First-principles data

compound	symmetry	system	method	remark	result	expt.
NaGeSb	P63mc	(0001) biaxial strain, ε_∥ = +2%, ε_⊥ = 0	PET-OMat-S (machine-learned potential)	without LO-TO splitting	ω_max(Γ) 210 cm-1	-
beta-K2CO3	-	N dopant on an O site (N_O), frac. coords [0.17, 0.4, 0.69], Wyckoff symbol 8f	r2SCAN with HSE06 band edges	-	zero-phonon transition energy for hole capture by the q = -1 defect 3.41 eV; reorganisation energy λ for hole capture by a centre of charge -1 1.25 eV; mean energy of the phonons coupled to hole capture by a centre of charge -1 92 meV; lower bound on the Huang–Rhys factor S for hole capture in charge state -1 13.5; emission maximum assuming radiative hole capture by a center of charge -1 2.16 eV	-
NaCl-type YbSe	-	-	r2SCAN+rVV10	-	cell volume per atom 24.2 Å³/atom	volume = 26.09 Å³/atom (diffraction)
CuSb	P63/mmc	-	r²SCAN	-	d_NN(Cu–Cu) 2.55 Å; shortest Cu–Sb bond length 2.73 Å	-
NdGa3	P63/mmc	(30-31) surface	r²SCAN	-	γ_surf 1.06 J/m2	-
Rb2MoCl6	R-3m	-	r2SCAN+U+rVV10	-	Curie–Weiss temperature -1.2 K	Rb2MoCl6 (Fm-3m): Curie-Weiss temperature = -176 K
NaLiBe2Sb2	P-3m1	uniaxially strained by +1.2% along [11-20]	AM05	without LO-TO splitting	ω_max(Γ) 473 cm-1	-
RhTe2S6	C2/m	-	r2SCAN+rVV10	metallic, and in good metals electrons carry most of the heat	Pugh's ratio B/G 2.28; longitudinal sound velocity 3.44 km/s; speed of sound (transverse waves) 1.81 km/s; mean acoustic wave velocity 2.02 km/s; T_D 213 K; κ_ph,min 0.49 W/(m K)	-
Sc2Rh5InB2	P4/mbm	-	r²SCAN	-	imaginary part of the dielectric constant due to interband transitions at 3 eV 14; imaginary part of the dielectric constant due to interband transitions at 5 eV 11	-
Mg2InNbO6	R3	-	r²SCAN	signs depend on the cell's orientation	piezoelectric stress coefficient e11 -0.33 C/m2; piezoelectric stress coefficient e14 0.20 C/m2; piezoelectric stress coefficient e15 0.79 C/m2; piezoelectric stress coefficient e22 0.39 C/m2; piezoelectric stress coefficient e31 -0.04 C/m2; piezoelectric stress coefficient e33 -0.14 C/m2	-
Rb4Sn3Cl10	I4/mmm	-	r2SCAN+rVV10	-	shortest Sn–Cl bond length 2.70 Å; shortest Rb–Cl bond length 3.19 Å	-
CaSc2Te4	P2/m	-	r2SCAN+rVV10	-	energy above the convex hull 19 meV/atom; E_coh per atom 4.51 eV/atom; mass per unit volume 4.88 g/cm3; formation energy with SOC -1.552 eV/atom	-
Cs2IrCl2Br4	I4/mmm	-	PBEsol	-	density of electronic states g(E) within roughly 0.2 eV on either side of the Fermi level 0.822 states/eV per atom; near-E_F spin polarization -62.61 %; largest single-site spin moment (m_max) 0.558 μB	-
CuNi2SeS2	Cmc21	-	r²SCAN	-	avg. Bader charge (Cu) 0.55 e; avg. Bader charge (Ni) 0.66 e; avg. Bader charge (Se) -0.48 e; avg. Bader charge (S) -0.70 e	-
Mg2Ru5B4	Pbam	-	PBEsol	-	Drude plasma frequency 3.2 eV; rms Fermi velocity 0.33 ×10⁶ m/s; D(E_F) including both spins 0.40 per eV per atom; λ 0.29; electron–phonon transport coupling constant λ_tr 0.28; λ_tr-weighted median phonon energy 22 meV	-
Al2O3	C2/m	absolute temperature 600 K	r²SCAN	-	median MFP of heat-carrying phonons 12 nm; median speed of heat-carrying phonons 4.8 km/s; thermal-conductivity-weighted median phonon lifetime 2.5 ps	-
Ag6TaVS8	P-4m2	-	r2SCAN and r2SCAN+rVV10	-	highest longitudinal-optic (LO) polar mode frequency 406 cm-1	-
Cs3TaS2Se2	Fmm2	-	r2SCAN+D3(BJ)	doubtful: it includes the strain energy of another functional's geometry	formation energy -1.46 eV/atom	-
CaMg3Zn3	P63/m	-	r²SCAN	-	cell volume per atom 20.5 Å³/atom	-
Ge2S3	Pnma	-	r2SCAN+rVV10 and r2SCAN	-	α_h 0.898; binding energy E_pol of a hole polaron 28 meV; polaron mass for holes 0.75 mₑ; mean longitudinal optical phonon energy 31 meV	-
FeNiAl5	Amm2	-	r²SCAN	-	avg. Bader charge (Fe) -4.65 e; avg. Bader charge (Ni) -2.95 e; avg. Bader charge (Al) 1.52 e	-
LaZr5	P-6m2	-	r²SCAN	-	electric field gradient V_zz at La -16.6 ×10²¹ V/m²; η of the EFG at La 0.00; abs(C_Q) for La 82.5 MHz; frequency of the uppermost La NQR line 17.7 MHz	-
Ga4AsP3	P-43m	Eu dopant on a Ga site (Eu_Ga), in the growth limit that most favours this defect	r2SCAN with HSE06 band edges	-	formation energy at the VBM for charge state +2 3.67 eV; formation energy at the VBM for charge state +1 3.09 eV; formation energy at the VBM for charge state 0 2.85 eV; formation energy at the VBM for charge state -1 3.78 eV	-
Al(001) on MgB-terminated MgB2(10−14)	-	-	r2SCAN+rVV10	-	work of interfacial separation per unit area 1.93 J/m2; work of adhesion (lesser of the work of separation and twice the metal surface energy) 1.93 J/m2; contact angle (CA) 52 °; metal–substrate distance 1.79 Å	-